We ran r2SCAN+rVV10 with HSE06 band edges on a Mo_{W} center in 3R-tungsten diselenide (in the growth limit that most favours this defect) (remark: further charges may be stable) and found that its formation energy with Fermi level in mid gap is 0.01 eV.

We ran DFT (r2SCAN) on trigonal MoAl2Sr3O9 in P-3m1, #164 and found that its mean phonon frequency (Sr) is 142 cm-1, its mean phonon frequency (Al) is 400 cm-1, its mean phonon frequency (Mo) is 288 cm-1 and its mean phonon frequency (O) is 438 cm-1.

When L10 CoNi in P4/mmm is calculated with PBEsol+DMFT at 600 K with a fixed double counting, the magnetic ions' share of the states at the poorer edge of the gap by DMFT, taken as 0 if there is no gap or a wide band sets it is 0.00 %.

When tetragonal Rh5Ag2 in I4/mmm, #139 is calculated with DFT (r2SCAN), the volume is 14.7 Å³ per atom.

We ran r2SCAN+rVV10 on Y3In3ZrTe8 in R-3m and found that its shear modulus is 22.1 GPa, its Young's modulus is 52.8 GPa, its Poisson ratio is 0.19, its density is 5.63 g/cm³, its hydrostatic bulk modulus is 28.5 GPa and its universal anisotropy index is 0.93.

We ran r2SCAN+rVV10 on Ca2MgBi2 in Cmc21 and found that its elastic constant (C11) is 87.2 GPa, its elastic constant (C12) is 29.7 GPa, its elastic constant (C13) is 24.5 GPa, its elastic constant (C22) is 65.3 GPa, its elastic constant (C23) is 20.5 GPa and its elastic constant (C33) is 30.3 GPa.

When YPtSi in I41md is calculated with DFT (r2SCAN), the field gradient Vzz (Y) is -1.57 ×10²¹ V/m², the field gradient's asymmetry (Y) is 0.24, the field gradient Vzz (Si) is 2.33 ×10²¹ V/m² and the field gradient's asymmetry (Si) is 0.37.

When KYVCl6 in P-31c is calculated with r2SCAN+U+rVV10, the Curie temperature is 0.51 K, the mean field temperature is 1.0 K, the Curie Weiss temperature is 1.0 K and the magnon bandwidth is 0.27 meV.

We ran DFT (r2SCAN) on Cs2Sr2(CO3)3 in I213 and found that its shear modulus is 17.2 GPa, its Young's modulus is 45.5 GPa, its Poisson ratio is 0.32, its density is 4.05 g/cm³, its hydrostatic bulk modulus is 43.3 GPa and its universal anisotropy index is 1.2.

We ran QSGW on rhombohedral cadmium metastannate in R3c, #161 and found that its calculated band gap is 3.39 eV. Experiment gives CdSnO3 (Pnma) a band gap of 3.0 eV (powder).

We ran r2SCAN+rVV10 with HSE06 band edges on the V2MoO8(010)/Cu2ZnSnS4(001) interface, coincidence cell 2 and found that its valence offset (film less substrate) is -1.36 eV and its conduction offset (film less substrate) is -0.738 eV.

We ran r2SCAN+U on MnAlCrO4 in Imma (at 300 K) and found that its frequency below which heat is carried (50%) is 94 cm-1 and its frequency below which heat is carried (90%) is 262 cm-1.

We ran DFT-PBEsol on triclinic InMnAgS3 in P1, #1 (biaxial ε∥ = +2%, (001) plane) and found that its calculated band gap is 0.53 eV.

When SrPdPtGe2 in I-4m2 is calculated with DFT (r2SCAN), the permittivity at 633 nm (ε1) is -2.1 and the permittivity at 633 nm (ε2) is 9.1.

We ran DFT (r2SCAN) on hexagonal Zn2Sc in P63/mmc, #194 and found that its phonon energy below which half of the resistivity at 77 K lies is 16 meV.

We ran DFT (r2SCAN) on the 237Np nuclear gamma resonance (NGR) spectrum of cubic NpCdRa2O6 in Fm-3m, #225 and found that its isomer shift against NpAl2 (Np) is -62 mm/s.

When monoclinic ordered WTe1.25S0.75 in Cm, #8 is calculated with DFT (LDA) (remark: doubtful), the mean electron effective mass is 0.53 electron masses.

When orthorhombic Zn3Se2Te in Imm2, #44 is calculated with HSE03, the calculated band gap is 1.89 eV.

When monoclinic ZnCo5 in C2/m, #12 is calculated with DFT (r2SCAN), the magnetisation is 1.55 T and the spin polarisation at Fermi level is -55 %.

We ran hybrid DFT (HSE06) on a Rh_{Al} center in a-O0.6364Zr0.1818Al0.1818 (remark: this method missed its lab check; a learned potential made the glass) and found that its standard deviation over sites of the vertical level above valence band (charge +1 to 0) is 0.17 eV, its standard deviation over sites of the vertical level above valence band (charge 0 to +1) is 0.19 eV, its standard deviation over sites of the vertical level above valence band (charge 0 to -1) is 0.51 eV, its standard deviation over sites of the vertical level above valence band (charge -1 to 0) is 0.19 eV, its standard deviation over sites of the vertical level above valence band (charge -1 to -2) is 0.44 eV and its standard deviation over sites of the vertical level above valence band (charge -2 to -1) is 0.28 eV.

When monoclinic MoTiSr2O6 in P21/c, #14 is calculated with r2SCAN+U, the density is 5.56 g/cm³.

When tetragonal Hf3Si in P42/n, #86 is calculated with DFT (r2SCAN), the density is 11.82 g/cm³, the energy above competing phases is 39 meV/atom, the cohesive energy is 6.49 eV/atom and the states at Fermi level is 0.78 per eV per atom.

When ScSe2I2 in P-1 is calculated with r2SCAN+rVV10, the energy above hull is 88 meV/atom, the cohesive energy is 3.51 eV/atom, the density is 4.48 g/cm³ and the formation energy with spin-orbit coupling is -1.000 eV/atom.

When rhombohedral Gd6TeO12 in R-3, #148 is calculated with HSEsol, the volume is 13.8 Å³ per atom.

We ran r2SCAN+rVV10 on orthorhombic InEu3P3 in Pnma, #62 and found that its elastic constant (C11) is 71.0 GPa, its elastic constant (C12) is 39.5 GPa, its elastic constant (C13) is 34.2 GPa, its elastic constant (C22) is 104 GPa, its elastic constant (C23) is 34.1 GPa and its elastic constant (C33) is 66.8 GPa.

We ran DFT (r2SCAN) on monoclinic EuHAsO4 in P2/c, #13 and found that its states at the Fermi level per eV per atom of its element (Eu 5d) is 0.004, its states at the Fermi level per eV per atom of its element (Eu 4f) is 0.92, its states at the Fermi level per eV per atom of its element (H 1s) is 0.00, its states at the Fermi level per eV per atom of its element (As 4s) is 0.001, its states at the Fermi level per eV per atom of its element (As 4p) is 0.001 and its states at the Fermi level per eV per atom of its element (O 2p) is 0.001.

When tetragonal cesium tetraperoxotantalate in I-42m, #121 (at 300 kelvin) is calculated with DFT (r2SCAN), the lattice thermal conductivity within one 100 nm grain (a) is 0.64 W/(m K), the lattice thermal conductivity within one 100 nm grain (b) is 0.64 W/(m K) and the lattice thermal conductivity within one 100 nm grain (c) is 0.69 W/(m K).

We ran r2SCAN+rVV10 with HSE06 band edges on a F_{Se} center in monoclinic SnCdAg2Se3S in Cm, #8 (4b site (0.12, 0.24, 0.74), under growth conditions most favorable to the defect) (remark: further charges may be stable) and found that its formation energy with Fermi level in mid gap is 1.10 eV.

We ran r2SCAN+U on trigonal SnCoZnF6 in P312, #149 and found that its electron density of states mass is 10 m_e, its effective density of conduction states at 300 K is 8.4e+20 per cm³, its distance to the next conduction band of its spin is 0.32 eV, its hole mass is 1.6 m_e, its hole density of states mass is 2.3 m_e and its effective density of valence states at 300 K is 8.8e+19 per cm³.

When trigonal CaAs2O6 in P-31m, #162 (at 600 kelvin) is calculated with DFT (r2SCAN), the median free path (heat carriers) is 14 nm, the median speed (heat carriers) is 3.7 km/s and the median lifetime (heat carriers) is 4.0 ps.

When a C_{O} center in ceria (CeO2) in Fm-3m, #225 is calculated with r2SCAN with HSE06 band edges (remark: further charges may be stable), the zero phonon line (hole capture at charge -1) is 2.33 eV, the relaxation energy (hole capture at charge -1) is 0.52 eV, the mean phonon energy (hole capture at charge -1) is 45 meV, the lower bound on the Huang Rhys factor (hole capture at charge -1) is 11.5, the classical barrier to nonradiative capture (hole capture at charge -1) is 1.56 eV and the emission peak if radiative (hole capture at charge -1) is 1.81 eV.

When tetragonal Zn4SSe2Te in I-42m, #121 is calculated with r2SCAN0+SOC, the calculated smallest direct gap is 3.254 eV.